Simulation summary

According to hybrid DFT (HSE06), CaNi<sub>2</sub>PtAl<sub>2</sub> (Cmmm) has a bulk modulus of 122 GPa.
According to DFT (r2SCAN), Ba<sub>2</sub>SrWN<sub>4</sub> (Pmn2<sub>1</sub>) has a volume of 21 Å³ per atom.
At the r²SCAN+rVV10 with HSE06 band edges level, a bilayer with WTeS on top of PdS<sub>2</sub> (remark: this method failed a lab check: barrier for holes) shows a hole barrier from the lower sheet into the upper of -0.184 eV.
According to DFT (r2SCAN), Sc5CoNi2In2 (P4/mbm) has an electrons per atom (filled shells, Sc 3d) of 1.9, a band centre from the Fermi level (filled shells, Sc 3d) of -1.86 eV, an electrons per atom (filled shells, Co 3d) of 7.9, a band centre from the Fermi level (filled shells, Co 3d) of -1.98 eV, an electrons per atom (filled shells, Ni 3d) of 8.9 and a band centre from the Fermi level (filled shells, Ni 3d) of -2.30 eV.
At the DFT (r2SCAN) level, ScPdAuGa (F-43m) shows an interband ε2 (3 eV) of 8.5 and an interband ε2 (5 eV) of 9.9.
At the DFT (r2SCAN) level, Hf<sub>4</sub>AlGe<sub>7</sub> (I-4m2) shows an interband ε2 (3 eV) of 23 and an interband ε2 (5 eV) of 14.
According to DFT (r2SCAN), Cu<sub>2</sub>O<sub>3</sub> (Fdd2) has a density of 5.93 g/cm³ and a cohesive energy of 3.81 eV/atom.
At the WC level, cubic perovskite NaNbO<sub>3</sub> (under an applied pressure of 4 GPa) shows a volume of 12 Å³ per atom. Measurements on NaNbO3 (Pm-3m) at ambient pressure find a volume of 12.24 Å³/atom (diffraction).
According to r²SCAN+rVV10, Sb3Te2S (P-3m1) has a nearest neighbours (Sb–Sb) of 2.88 Å, a nearest neighbours (Sb–S) of 2.92 Å and a nearest neighbours (Sb–Te) of 2.97 Å.
At the DFT (r2SCAN) level, MgCo2Si (P4/mmm) shows a log moment slope with log volume of 3.32 and a hydrostatic bulk modulus of 136 GPa.
According to hybrid DFT (HSE06), a (011)-oriented surface of LaP<sub>7</sub> (P2<sub>1</sub>/c) (terminated by a half-occupied layer of P, with 2 P and LaP<sub>2</sub> beneath, from the bulk band edges) has a surface electron affinity of 4.3 eV.
At the MACE-MPA-0 (machine-learned potential) level, face-centered cubic Ta shows a volume of 19 Å³ per atom. As measured, Ta (P-421m) has a volume of 18.41 Å³/atom (diffraction).
At the r²SCAN+rVV10 shifted to the HSE06 gap level, CdZnTeSe (Cc) shows a refractive index at 589 nm (nearly perpendicular to the ab plane) of 2.90, a refractive index at 589 nm (along b) of 2.94 and a refractive index at 589 nm (at 8° from a) of 2.94.
At the MS2 level, NbMn2 (P63/mmc) shows a net magnetic moment of 0.1 μB per atom.
According to r²SCAN+rVV10 with HSE06 band edges, La<sub>Sr</sub> in Sr<sub>3</sub>ScP<sub>3</sub> (P2<sub>1</sub>/c) (Wyckoff 4e, fractional coordinates (0.4, 0.23, 0.92), defect formation energy minimized over allowed chemical potentials) has a formation energy with Fermi level at valence band top (charge +1) of -0.84 eV.
At the DFT (r2SCAN) level, neutral V<sub>P</sub> in TaCoP (Pnma) (P-rich conditions) shows a formation energy of 3.0 eV.
At the DFT (r2SCAN) level, LaAu<sub>2</sub>Si (Cmcm) shows a resistivity times mean free path along worst axis of 22.5 ×10⁻¹⁶ Ω m².
At the DFT (r2SCAN) level, half-Heusler ZrNiBi shows a net magnetic moment of 0.0 μB per atom.
According to DFT (r2SCAN), a (10-10)-oriented surface of Zr<sub>5</sub>Sn<sub>3</sub>Se (P6<sub>3</sub>/mcm) (Zr-terminated, with Zr and Sn beneath and, on the other side, ZrSnSe-terminated, with Zr beneath) has a mean surface energy of 1.59 J/m² and a mean tensile surface stress averaged over directions of 1.1 N/m.
According to DFT (r2SCAN), Mn<sub>2</sub>CrVSe<sub>6</sub> (R3) has a net magnetic moment of 1.3 μB per atom.
According to hybrid DFT (HSE06), BiAlRhO<sub>6</sub> (P-31c) has a sizes of the largest moments within atomic spheres (Rh) of 0.57 μB.
According to DFT-LDA, HgSbAs (P3m1) has a lowest optical phonon at the zone centre (negative if imaginary) of 93.47 cm⁻¹.
According to DFT (PBEsol), Pb4Zn2Se3Te3 (Cm) has a formation energy of -0.4 eV per atom.
According to DFT (r2SCAN), Sc8NiZn2 (C2/m) has a states at the Fermi level of 0.65 per eV per atom.
At the DFT (r2SCAN) level, Sc<sub>5</sub>AgS<sub>8</sub> (F-43m) shows a hole mass (harmonic mean over directions) of 0.887 m_e.
At the DFT (r2SCAN) level, Y<sub>2</sub>MgCo<sub>2</sub> (Cmmm) shows a states at the Fermi level per eV per atom of its element (Y 4d) of 0.79 and a states at the Fermi level per eV per atom of its element (Co 3d) of 0.35.
According to r²SCAN shifted to the HSE06 gap, Zn2Ti3O8 (P4332) has an onset of direct absorption at 10 per μm of 5.06 eV, a direct absorption at 589 nm of 0.00 per μm and an efficiency of an ideal solar cell 0.5 μm thick by direct absorption of 0.0 %.
At the r²SCAN+rVV10 level, a (10-2)-oriented surface of monoclinic Ba<sub>2</sub>TiO<sub>4</sub> shows a surface energy of 0.8 J/m².
According to hybrid DFT (HSE06), La2B4O9 (P-1) has a volume of 10 Å³ per atom.
According to HSE06, with r²SCAN's spin-orbit correction, Li<sub>8</sub>CeO<sub>6</sub> (R-3) (wavelength: 210, thickness: 2000, diameter: 80, bias: 5, gap: HSE06, bands: semilocal) has a calculated band gap in the photodiode of 4.64 eV.
At the hybrid DFT (HSE06) level, Cd<sub>In</sub>-Be<sub>In</sub> in InP (remark: shallow levels aren't counted) shows a lowest stable charge of -2 e.
According to DFT (r2SCAN), Y3Mg3RhCuAl (P-6) has a mean Bader charge (Y) of 1.48 e, a mean Bader charge (Mg) of 1.29 e, a mean Bader charge (Rh) of -3.04 e, a mean Bader charge (Cu) of -2.92 e and a mean Bader charge (Al) of -2.35 e.